At the HSE06 level, AgCl (F-43m) shows a calculated least direct gap of 2.68 eV. When AgCl (phase not stated) is measured, the smallest direct gap is 5.46 eV (4.2 K, exciton peak plus binding energy, optical absorption).
At the HSE06 level, hexagonal FeGa₃O₆ (P-6m2) shows a calculated least direct gap of 3.20 eV. Experiment gives Ga1.5Fe0.5O3 (alloy, C2/m) a smallest direct gap of 3.68 eV (film, doped, optical transmission).
According to GW (G0W0@r²SCAN), monoclinic AgMn(SeO₄)₂ (C2/m) has a calculated least direct gap of 2.15 eV, a calculated band gap with spin-orbit coupling of 2.07 eV, a quasiparticle weight at valence top of 0.68 and a quasiparticle weight at conduction bottom of 0.68.
At the HSE06+D3 level, orthorhombic LiCu₃I₄ (Pnma) shows a calculated least direct gap of 3.18 eV, a calculated band gap with spin-orbit coupling of 2.95 eV, a density of 5.40 g/cm³ and an energy above competing phases of 31 meV/atom.
According to HSE06, tetragonal CsTaN₂ (I-42d) has a calculated least direct gap of 3.32 eV. When CsTaN2 (Fd-3m) is measured, the band gap is 2.2 eV (powder, diffuse reflectance).
According to HSE06, C6H18I6N2Pb (P21/c) has a calculated least direct gap of 2.88 eV, a calculated band gap with spin-orbit coupling of 2.00 eV and a calculated least direct gap with spin-orbit coupling of 2.00 eV.
At the HSE06 level, C10H8Br2N2Pd (C2/c) shows a calculated least direct gap of 3.07 eV and a calculated band gap with spin-orbit coupling of 3.03 eV.
According to HSE06, rhombohedral NaInS₂ (R-3m) has a calculated least direct gap of 3.05 eV, a density of 4.00 g/cm³ and an energy above competing phases of -58 meV/atom.